Simulation summary

Calculations on orthorhombic K2NiTe2 in Immm, No. 71 with r2SCAN+rVV10 yield a mean atomic volume of 30.5 Å^3/atom.
Calculations on orthorhombic Tl3SbO7 in Cmcm, No. 63 with r2SCAN yield a calculated band gap E_g of 0.00 eV.
Calculations on monoclinic Cs3K3CoF8 in C2/m, No. 12 with r2SCAN+U shifted to the HSE06 gap yield a photon energy hν at the 1 per micron onset of direct absorption of 6.35 eV, a calculated energy difference ΔE (absorption onset minus band gap) of 2.47 eV, a photon energy hν at the 10 per micron onset of direct absorption of 8.17 eV, a linear absorption coefficient (direct transitions, 589 nm) of 0.00 per μm and an ideal PCE at 0.5 μm absorber thickness (direct transitions only) of 0.0 %.
Calculations on CB electrons in tetragonal Ba6Hf5S16 in I4/mmm, No. 139 with HSE06 + SOC yield a thermopower S with 1e+18 carriers/cm³ at 900 K of -522 μV/K, a thermopower S with 1e+19 carriers/cm³ at 900 K of -326 μV/K and a thermopower S with 1e+20 carriers/cm³ at 900 K of -150 μV/K.
With r2SCAN, we obtain for monoclinic Hf4MnNiP2 in Pm, No. 6 a mean Bader basin volume V_Bader of Hf of 14.6 Å³, a mean Bader basin volume V_Bader of Mn of 17.3 Å³, a mean Bader basin volume V_Bader of Ni of 16.9 Å³ and a mean Bader basin volume V_Bader of P of 19.7 Å³.
Calculations on a random alloy of LuNi0.5Rh0.5O3 in Pnma with r2SCAN+U yield a formation enthalpy of -2.50 eV atom⁻¹.
With r2SCAN, we obtain for cubic VRuRhGa in F-43m, No. 216 a formation enthalpy of -0.54 eV atom⁻¹.
Calculations on orthorhombic Hg in Cmmm, No. 65 with r2SCAN yield a stiffness coefficient c11 of 36.6 GPa, a stiffness coefficient c12 of 30.0 GPa, a stiffness coefficient c13 of 15.9 GPa, a stiffness coefficient c22 of 38.1 GPa, a stiffness coefficient c23 of 16.7 GPa and a stiffness coefficient c33 of 68.4 GPa.
With HSE06, we obtain for tetragonal LaPdZnGe2 in I-4m2, No. 119 (-2% isotropic strain within the (110) plane) a wavenumber of the lowest-lying optical phonon at the Brillouin zone centre (negative if imaginary) of 40.96 cm-1.
Calculations on hexagonal Ba2Zn2Sb2O in P63/mmc, No. 194 (300 K) with r2SCAN+rVV10 yield a lattice thermal conductivity κ_L in the a direction of 3.6 W/mK, a κ_L along b of 3.6 W/mK and a phonon thermal conductivity parallel to c of 2.8 W/mK.
With r2SCAN+U+rVV10, we obtain for hexagonal CsMnBr3 in P63/mmc, No. 194 a mean atomic volume of 31.9 Å^3/atom. In the lab, it shows a volume of 32.76 Å³/atom (diffraction).
With r2SCAN, we obtain for orthorhombic ZrMn6Ga6 in Imm2, No. 44 a net spin moment of 0.00 Bohr magnetons per atom.
With r2SCAN, we obtain for yttrium dissolved at low concentration in hexagonal Ti6Si2B in P-62m, No. 189 (remark: it replaces Ti) an enthalpy of dissolution per solute atom at saturation of 1.75 eV and a change in volume on solute incorporation of 12.0 Å³ per solute atom.
Calculations on aluminum replacing platinum (Al(Pt)) (next to 6 Pt and 6 Rh) in monoclinic Rh5Pt7 in C2/m, No. 12 (substitution level 1/21) with optB88-vdW (remark: doubtful: it includes the strain energy of another functional's geometry) yield a substitution energy of -2.61 eV.
With r2SCAN, we obtain for hexagonal W2N in P63/mmc, No. 194 a reflectivity (450 nm) of 41 %, a reflectivity (550 nm) of 46 %, a reflectivity (633 nm) of 49 % and a reflectivity (650 nm) of 50 %.
Calculations on monoclinic Sm3SbO3 in C2/m, No. 12 with r2SCAN yield a compression modulus of 101 GPa.
With r2SCAN, we obtain for rhombohedral LaCo2Al in R-3m, No. 166 a calculated band gap E_g of 0.00 eV.
Calculations on CB electrons in orthorhombic Ca2SnO4 in Cmce, No. 64 with HSE06 + SOC yield a peak thermoelectric power factor per relaxation time at room temperature of 2.7 ×10¹⁰ W/(m K² s), a peak thermoelectric power factor per relaxation time at 600 K of 7.5 ×10¹⁰ W/(m K² s) and a peak thermoelectric power factor per relaxation time at 900 K of 13 ×10¹⁰ W/(m K² s).
With r2SCAN with HSE06 band edges, we obtain for a MgB2 contact to α-Ga2O3(0001) (remark: this method failed its lab check) a φ_Bn of -0.25 eV and a φ_Bp of 4.88 eV.
Calculations on cubic Sm3Ni6Ga2 in Im-3m, No. 229 with r2SCAN yield an imaginary dielectric function ε_2 (interband only) at 0.5 eV of 97, an imaginary dielectric function ε_2 (interband only) at 0.75 eV of 63, an imaginary dielectric function ε_2 (interband only) at 1 eV of 38, an imaginary dielectric function ε_2 (interband only) at 1.25 eV of 27, an imaginary dielectric function ε_2 (interband only) at 1.5 eV of 35 and an imaginary dielectric function ε_2 (interband only) at 2 eV of 24.
Calculations on NaGaS2 in I-42d with SCAN yield a formation enthalpy of -1.13 eV atom⁻¹.
With N12, we obtain for WMnFeGa in F-43m a density of states N(E) averaged over approximately E_F ± 0.4 eV of 0.345 states/eV per atom.
With r2SCAN+U+rVV10, we obtain for NaCu2ZrCl8 in P-1 an average Bader charge of Na of 0.89 e, an average Bader charge of Cu of 0.84 e, an average Bader charge of Zr of 2.45 e and an average Bader charge of Cl of -0.63 e.
With r2SCAN+U, we obtain for tetragonal CrNb2O6 in P42/mnm, No. 136 a shortest Cr–O bond length of 1.96 Å and a shortest Nb–O bond length of 2.00 Å.